crystal  space group  functional  volume per atom [Å³ per atom]  experimental value
breyite (monocalcium silicate)  -  r2SCAN  12.5  volume = 13.23 Å³/atom (diffraction)
Ni₃TeSe  P2₁/m, No. 11  r2SCAN  16.0  -
tin(II) sulfide (SnS)  P6₃mc, No. 186  r²SCAN+rVV10  26.2  SnS (Pnma): volume = 24.54 Å³/atom (diffraction)
HfZr₈Co₂  P1̄, No. 2  r2SCAN  20.9  -